First-principles data

* tetragonal CdGaAlTe4 (space group I-4, no. 82): r2SCAN+rVV10 atomic volume 32 Å3/atom
* filled skutterudite LaOs4Sb12: DFT-r2SCAN magnetic moment per atom 0.0 Bohr magnetons per atom
* tetragonal Sn3Si5 (space group P-4m2, no. 115), lattice parameters set to Ge3Si5 values: DFT (LDA) calculated band-gap energy 0.0 eV
* trigonal Tl2HfF6 (space group P-3m1, no. 164): DFT-r2SCAN ΔE_f -3.2 eV/atom
* rhombohedral BiSbSeTe2 (space group R3m, no. 160), sheet, 1L nanosheet: SevenNet-l3i5+D3(BJ) (machine-learned potential) cleavage energy E_cl 0.4 J m⁻²
* h-boron nitride (space group P6_3/mmc, no. 194): DFT-PBE calculated direct band gap 3.475 eV [experimental value: BN (hexagonal (layered), P63/mmc): smallest direct gap = 6.42 eV (film, 300 K, photocurrent excitation spectroscopy)]
* half-Heusler HfRhSb: DFT-r2SCAN crystallographic density D_x 10.89 g/cm^3, atomisation energy per atom 5.84 eV/atom
* rhombohedral Ba2SrAl3Ge3H3 (space group R3, no. 146): DFT-PBE atomic volume 21 Å3/atom
* NaCuTiS3 (space group Cmcm): DFT-HSE06 calculated band-gap energy 0.5 eV
* trigonal EuBe2As2 (space group P-3m1, no. 164): r2SCAN+rVV10 calculated band-gap energy 0.0 eV
* cubic boron antimonide: DFT-PBEsol incompressibility 106 GPa
* MoReO6 (space group P4mm): DFT-PBEsol ΔE_f -1.8 eV/atom